Calculated properties

crystal; space group; method; volume dependence of the magnetic moment, ∂ln m/∂ln V; hydrostatic bulk modulus [GPa]; experiment
hexagonal Sc₂Mn₃Rh; P6₃/mmc; r²SCAN; 0.98; 91.1; -
rhombohedral Hf₂V₃Ga; R3̄m; r²SCAN; 4.00; 114; -
triclinic Ba₃Cr₂O₇; P1̄; r2SCAN+U; 0.34; 95.3; -
BaAg2MnS4; I222; r²SCAN; 0.94; 46.4; -
tetragonal Sc₂TiCu; P4/mmm; r²SCAN; 1.59; 76.7; -
tetragonal Ti₃ZnIn₂; P4/mmm; r²SCAN; 1.61; 105; -
NaCl-type MnN; -; r²SCAN; 0.71; 201; MnN (I4/mmm): bulk modulus = 173 GPa (powder, X-ray diffraction in a diamond anvil cell)
tetragonal Rh₂NiSb; I4/mmm; r²SCAN; 2.11; 207; -
V6MnGa; Pm-3; r²SCAN; 3.13; 165; -
cubic Co₂GaSe₄; Fd3̄m; r²SCAN; 1.71; 90.1; -
orthorhombic Y₃CP; Cmcm; r²SCAN; 0.18; 89.3; -
tetragonal V₅Mo₄Fe; P4/mmm; r²SCAN; 3.24; 209; -
Pd5Pt2; C2/m; r²SCAN; 3.77; 202; -
cubic HfNiRhGa; F4̄3m; r²SCAN; 2.57; 187; -
orthorhombic La₄Ni₃O₁₀; Cmce; r2SCAN+U; 0.79; 159; La4Ni3O10 (monoclinic trilayer Ruddlesden-Popper, P21/c): bulk modulus = 188 GPa (powder, 300 K, high-pressure synchrotron XRD)
Co2AlSi; P4/mmm; r²SCAN; 1.05; 218; -